Simulation summary

* Zr2As2S (P-3m1): PET-MAD-S 1.6 (machine-learned potential) lowest zone-centre optic mode frequency (negative when imaginary) 52.98 cm-1
* Mg2MnRh5B2 (P4/mbm): r2SCAN meta-GGA magnetization M 0.00 μB/atom
* AuNb3H2 (Ama2): r2SCAN meta-GGA magnetization M 0.00 μB/atom
* Sc2OSe2 (I4/mmm): r2SCAN meta-GGA ρ 3.89 g/cm³, energy relative to competing phases 251 meV atom⁻¹, E_coh 5.54 eV/atom, DOS at the Fermi level 0.07 per eV per atom
* Nb2WTa5C6 (Pm): PET-OMat-S (machine-learned potential) modulus of rigidity (Hill average) 106.1 GPa, VRH Young's modulus 281.1 GPa, max. Γ phonon freq. (computed cell) 683.6 cm-1, formation energy referenced to the R3m phases of Ta3NbC3 and W3NbC3 21.93 meV atom⁻¹, Poisson's ratio ν_H in the Hill approximation 0.325, polycrystalline longitudinal sound velocity 5.628 km s⁻¹
* ordered Al0.75In0.25N (P63mc): HSE06@PBE calculated direct gap E_g,dir 3.905 eV
* PtMg2Si (P63/mmc): r2SCAN meta-GGA ρ 6.72 g/cm³, E_coh 4.11 eV/atom, DOS at the Fermi level 0.21 per eV per atom
* ordered Nb4Se0.5S0.5 (P4/nmm): r2SCAN+rVV10 magnetization M 0.00 μB/atom
* HgKCsTe2 (I-4m2): HSE06 hybrid DFT calculated lowest direct bandgap 0.59 eV
* antimony selenide iodide (Pnma): r2SCAN+rVV10 electron density-of-states effective mass 1.027 m₀, effective electron mass m_n* in the direction of lowest mass 0.20 m₀, effective electron mass m_n* in the direction of largest mass 1.024 m₀, energy separation to the next conduction band at the CBM 0.11 eV, hole density-of-states effective mass 3.594 m₀, minimum eigenvalue of the hole effective-mass tensor 0.917 m₀
* TlIrBaH6 (F-43m): at 0 K, r2SCAN largest linear electro-optic coefficient at constant strain 10.02 pm/V, maximum clamped electro-optic figure of merit n³r 95.4 pm/V, max. n³r^S/ε (ε parallel to the field) 7.67 pm/V
* antifluorite disodium oxide, pressure: 7.5 GPa: DFT (PBE) bulk modulus K 76 GPa; vs measured: Na2O (Fm-3m) at ambient pressure: bulk modulus = 55.6 GPa (synchrotron powder X-ray diffraction in a diamond anvil cell)